Computed values

Formula & Symmetry & Case & Method & Remark & Result & lab value \\
\hline
ordered Ta0.25Nb0.75P & #5 & uniaxial [100] strain of -1% & PBEsol & - & strain-induced change in total energy 1.932 meV/atom; axial stress under uniaxial loading (tensile positive) -3.924 GPa & - \\
NbBeH & #63 & - & r²SCAN & - & ΔEf -0.36 eV per atom & - \\
TlFeF4 & #11 & - & r2SCAN+U & - & mean atomic volume 16.1 A^3/atom & - \\
Cr3Si-type trimolybdenum silicide & - & - & PET-OMAD-S (machine-learned potential) & - & B0 248 GPa & - \\
Na2H6SnO6 & #148 & nanosheet, 2 monolayers & PBE+D3(BJ) & - & cleaving energy 0.53 J/m² & - \\
orthorhombic perovskite barium hafnium sulfide & - & - & r2SCAN with independent particles and HSE06's gap, where absorption reaches 1 per μm & 0.84 eV above the gap & photon energy at which the absorption coefficient reaches 1 μm⁻¹ 2.51 eV & - \\
α-lithium metagallate & - & cell parameters taken from LiRhO2 & HSE06@PBE & - & computed band-gap energy 4.70 eV & unstrained LiGaO2 (Pna21): band gap 5.6 eV (powder, optical band gap) \\
Tl2TeO3 & Cm & - & r2SCAN+rVV10 & - & computed smallest direct gap 2.75 eV & - \\